Computed values

[r2SCAN] NiPt3Cu4 [Immm]: states at Fermi level with spin-orbit coupling = 0.61 per eV per atom, cohesive energy with spin-orbit coupling = 4.57 eV/atom
[RS-DDH] CaMgPN3 [Cm], 2 + 2 superlattice: reflectance at 589 nm = 10.89 %, refractive index at 589 nm = 1.985, extinction coefficient at 589 nm = 0.000, refractive index at 193 nm = 2.574, extinction coefficient at 193 nm = 0.323
[r2SCAN+D3(BJ)] C19H14F6N2 [P-1], at 1.5 GPa (remark: doubtful: the cell isn't fully relaxed): volume = 9.1 Å³/atom [observed: C19H14F6N2 (P-1) at ambient pressure: volume = 10.38 Å³/atom (90 K, diffraction)]
[HSE06] CaGe4O9 [C2], Ca on the Ge site, site 4c at 0.22 0.29 0.32: transition level above valence band (+2/+1) = 1.00 eV, transition level below conduction band (+2/+1) = 4.16 eV, transition level above valence band (+1/-1) = 1.76 eV, transition level below conduction band (+1/-1) = 3.41 eV, transition level above valence band (-1/-2) = 1.91 eV, transition level below conduction band (-1/-2) = 3.26 eV